Simulation summary

Formula  Space group  Case  Method  Computed band gap [eV]  observed
Ca2 In2 N1 Sr2  #141  -  hybrid DFT (HSE06)  0.00  -
ZrGeSeS3  Cmc21  -  hybrid DFT (HSE06)  1.24  -
Au1 O1 Se1 Y1  #67  -  mBJ  1.06  -
La1 O4 Sr1  #8  +0.75% (100) biaxial strain  hybrid DFT (HSE06)  0.00  -
calcite-type GaBO3  -  at the r²SCAN equilibrium geometry  LC-ωPBE  12.13  -
Bi2 Fe1  #140  UUDD spin arrangement  DFT-LDA  0.00  -
As1 Ni5 Si1  #123  -  hybrid DFT (HSE06)  0.00  -
Cs1 F6 Fr2 Sc1  #225  -  DFT (r2SCAN)  6.86  -
Ba1 O6 Sr1 Ti2  #225  at the r²SCAN equilibrium geometry  HISS  3.98  Ba0.5Sr0.5TiO3 (alloy, Pm-3m): optical gap 3.05 eV (film, spin-coated at 5500 rpm on Si, annealed at 850 C, Tauc plot from reflectance)
In2Al2AsSb3  P3m1  (11-20) surface, 11.0 Å film  hybrid DFT (HSE06)  1.47  -
CdZnSe2  Pmn21  -  hybrid DFT (HSE06)  1.85  CdZnSe2 (alloy, F-43m): band gap 2.1 eV (experimental value quoted from Adachi's 2009 compilation)
stannite Cu2HgSiTe4  I-42m  -1% uniaxial strain along [100]  DFT (r2SCAN)  0.29  -